First-principles data

Experimentally, S (Fddd) at ambient pressure has a volume of 25.76 Å³/atom (298 K, diffraction). Within rev-vdW-DF2, sulfur (S) (P3₂21) (pressure: 1 GPa) is found to have a volume of 22.0 Å³ per atom. Experiment gives NbSi2 (P6222) a volume of 14.60 Å³/atom (diffraction). C11b niobium disilicide (I4/mmm) was studied in r2SCAN, where its volume equals 14.7 Å³ per atom. Si₃C (P3̄m1) was studied in vdW-DF2, where its volume equals 15.9 Å³ per atom. InSc (P4/mmm) was studied in optPBE-vdW, where its volume equals 22.7 Å³ per atom. AgAlTiS₄ (C2) was studied in HSE06, where its volume equals 23.3 Å³ per atom. Mo₂CuGa₅ (Cmmm) was studied in r2SCAN, where its volume equals 14.5 Å³ per atom. Pd2HfIn (Fm-3m) was studied in r2SCAN, where its volume equals 17.5 Å³ per atom. Within r2SCAN+rVV10, AlSeCl (C2/m) is found to have a volume of 26.0 Å³ per atom.